Measured properties

By experiment, one obtains for YSe (Fm-3m, 8 atoms per cell, powder X-ray diffraction) a conventional cell volume of 185.3 Å³.

By experiment, one obtains for TaMoN (Z phase, filled θ-CuTi type, P4/nmm, 6 atoms per cell) a conventional cell volume of 74.04 Å³.